DFT results

[r²SCAN] AlIn₅P₅Sb (P3m1): lattice parameter a = 4.193 Å, c-axis lattice parameter = 20.67 Å, ρ_calc = 4.631 g/cm3, average distance from each atom to its closest neighbor = 2.531 Å
[r²SCAN] W3Mo (C2/m), Pb substituting for Mo, 1 in 8: lattice parameter a = 10.54 Å, unit-cell parameter b = 8.987 Å, c-axis lattice parameter = 2.753 Å, mean dopant–neighbour distance over the 8 closest atoms = 2.836 Å, change in average atomic volume = 1.235 %
[MS2] B₄Mn₃ (Immm): lattice parameter a = 2.929 Å, unit-cell parameter b = 2.988 Å, c-axis lattice parameter = 12.785 Å [experimental value: a = 2.96, b = 3.032, c = 12.86 Å (diffraction, on the paper's own axes)]
[r²SCAN] Mg2Cd2HgTe5 (Cm), +1% biaxial strain in the (001) plane: lattice parameter a = 15.41 Å, unit-cell parameter b = 4.670 Å, c-axis lattice parameter = 11.27 Å, ρ_calc = 5.282 g/cm3, average distance from each atom to its closest neighbor = 2.816 Å, distance from cadmium to the closest atom in its first coordination shell = 2.843 Å
[B3LYP] L12 Rh₃Ta (Pm3̄m): lattice parameter a = 3.903 Å [experimental value: a = 3.86 Å (L1_2)]
[HSE06] C-type Lu₂O₇Si₂, under an applied pressure of 3 GPa: lattice parameter a = 6.735 Å, unit-cell parameter b = 8.796 Å, c-axis lattice parameter = 4.700 Å, ρ_calc = 6.316 g/cm3, average distance from each atom to its closest neighbor = 1.724 Å, distance from lutetium to the closest atom in its first coordination shell = 2.190 Å [experimental value: Lu2O7Si2 (C2/m): a = 6.762, b = 8.835, c = 4.711 Å (293 K, X-ray diffraction, on the paper's own axes); Lu2O7Si2 (thortveitite type, monoclinic, C2/m) at ambient pressure: density = 6.23 g/cm³]
[r²SCAN] Co₂Lu₂Mg₃Y₂ (P2/m): lattice parameter a = 7.421 Å, unit-cell parameter b = 3.647 Å, c-axis lattice parameter = 8.169 Å, ρ_calc = 5.737 g/cm3, average distance from each atom to its closest neighbor = 2.710 Å
[PBEsol] HfNb₃O₈ (R3̄m), N on the O site (N_O) (site 1 of 4), dopant: N, 4.17%: lattice parameter a = 3.505 Å, c-axis lattice parameter = 34.77 Å, mean dopant–neighbour distance over the 4 closest atoms = 2.110 Å, change in average atomic volume = 0.779 %
[HSE06] Ba2LaNbO6 (C2/m), -3% uniaxial strain along [010]: lattice parameter a = 10.54 Å, unit-cell parameter b = 5.893 Å, c-axis lattice parameter = 6.219 Å, ρ_calc = 6.325 g/cm3, average distance from each atom to its closest neighbor = 2.172 Å, distance from niobium to the closest atom in its first coordination shell = 1.983 Å
[PBEsol] Al₃InN₄ (R3m), under biaxial strain of +1.2% in the (0001) plane: lattice parameter a = 3.231 Å, c-axis lattice parameter = 31.49 Å, ρ_calc = 4.405 g/cm3, average distance from each atom to its closest neighbor = 1.917 Å, distance from indium to the closest atom in its first coordination shell = 2.075 Å, longest In–neighbour distance in the first coordination sphere = 2.171 Å
[r²SCAN] KNa4CuO2Se (P4/mmm), Sb substituting for Se, 1 in 4: lattice parameter a = 4.657 Å, c-axis lattice parameter = 8.786 Å, mean dopant–neighbour distance over the 12 closest atoms = 3.315 Å, change in average atomic volume = 2.414 %
[r²SCAN] Mo₅V₃ (P4/mmm), under an applied pressure of 16 GPa: lattice parameter a = 3.024 Å, c-axis lattice parameter = 12.09 Å, ρ_calc = 9.503 g/cm3, average distance from each atom to its closest neighbor = 2.611 Å, distance from molybdenum to the closest atom in its first coordination shell = 2.604 Å, longest Mo–neighbour distance in the first coordination sphere = 2.639 Å
[HSE06] YAgSSe (P21): lattice parameter a = 4.186 Å, unit-cell parameter b = 6.666 Å, c-axis lattice parameter = 6.668 Å, ρ_calc = 5.496 g/cm3, average distance from each atom to its closest neighbor = 2.668 Å, cell angle beta (conventional cell) = 91.14 degrees
[PBEsol] BaFeO₅Sr₂ (Immm), spin-unpolarized: lattice parameter a = 3.652 Å, unit-cell parameter b = 5.896 Å, c-axis lattice parameter = 11.63 Å, ρ_calc = 5.945 g/cm3, average distance from each atom to its closest neighbor = 2.143 Å
[r²SCAN] Bi₂O₆Te (Aea2), under biaxial strain of -1.5% in the (001) plane: lattice parameter a = 5.304 Å, unit-cell parameter b = 16.45 Å, c-axis lattice parameter = 5.439 Å, ρ_calc = 8.982 g/cm3, average distance from each atom to its closest neighbor = 2.047 Å, distance from oxygen to the closest atom in its first coordination shell = 1.864 Å
[rVV10] S₇SeV₂W₂ (P1), Sb on the vanadium site (Sb_V) (site 1 of 2), 1 out of 4: lattice parameter a = 3.307 Å, unit-cell parameter b = 5.723 Å, c-axis lattice parameter = 12.75 Å, mean dopant–neighbour distance over the 6 closest atoms = 2.580 Å, change in average atomic volume = 4.418 %
[r²SCAN] ZnPbSn2P3Sb (P1), -1% biaxial strain in the (100) plane: lattice parameter a = 6.090 Å, unit-cell parameter b = 6.127 Å, c-axis lattice parameter = 6.818 Å, ρ_calc = 5.517 g/cm3, average distance from each atom to its closest neighbor = 2.532 Å, distance from lead to the closest atom in its first coordination shell = 2.833 Å
[r²SCAN] GaIn₆N₇ (R3̄), Hg on the In site (Hg_In), 1 out of 12: lattice parameter a = 8.677 Å, c-axis lattice parameter = 8.027 Å, mean dopant–neighbour distance over the 6 closest atoms = 2.432 Å, change in average atomic volume = 1.845 %
[r²SCAN] fergusonite LaNbO₄, under biaxial strain of +1% in the (010) plane: lattice parameter a = 7.474 Å, unit-cell parameter b = 11.47 Å, c-axis lattice parameter = 5.293 Å, ρ_calc = 5.783 g/cm3, average distance from each atom to its closest neighbor = 1.978 Å, distance from oxygen to the closest atom in its first coordination shell = 1.854 Å [experimental value: LaNbO4 (monoclinic fergusonite, C2/c): a = 5.558, b = 11.529, c = 5.201 Å (300 K, I2/a setting, powder XRD, on the paper's own axes); unstrained LaNbO4 (monoclinic, C2/c): density = 5.906 g/cm³ (powder, X-ray density, XRD unit cell)]
[r²SCAN] AgSe₂Y (C2/m), under biaxial strain of +0.5% in the (010) plane: lattice parameter a = 15.65 Å, unit-cell parameter b = 4.177 Å, c-axis lattice parameter = 7.254 Å, ρ_calc = 5.574 g/cm3, average distance from each atom to its closest neighbor = 2.705 Å, distance from yttrium to the closest atom in its first coordination shell = 2.867 Å [experimental value: unstrained AgSe2Y (orthorhombic, AgErSe2 type, P212121): density = 5.79 g/cm³ (X-ray density)]
[r2SCAN+D3(BJ)] NbS₆Se₄Sn₄ (P3m1): lattice parameter a = 3.668 Å, c-axis lattice parameter = 30.23 Å, ρ_calc = 5.073 g/cm3, average distance from each atom to its closest neighbor = 2.596 Å
[r2SCAN+D3(BJ)] Se₈TiV₂Zr (P2/m), under an applied pressure of 1 GPa: lattice parameter a = 6.068 Å, unit-cell parameter b = 3.585 Å, c-axis lattice parameter = 11.79 Å, ρ_calc = 5.650 g/cm3, average distance from each atom to its closest neighbor = 2.527 Å, avg. NN distance at the Ti site (6 neighbors) = 2.551 Å
[r²SCAN] HfO₃Sr (Pnma): lattice parameter a = 5.798 Å, unit-cell parameter b = 8.164 Å, c-axis lattice parameter = 5.768 Å [experimental value: a = 5.765, b = 8.134, c = 5.752 Å (powder, neutron diffraction, on the paper's own axes)]
[HSE06+D3] C₇H₆N₂ (P2₁), under an applied pressure of 1.5 GPa: lattice parameter a = 7.189 Å, unit-cell parameter b = 5.544 Å, c-axis lattice parameter = 7.470 Å, ρ_calc = 1.505 g/cm3, average distance from each atom to its closest neighbor = 1.129 Å, distance from nitrogen to the closest atom in its first coordination shell = 1.028 Å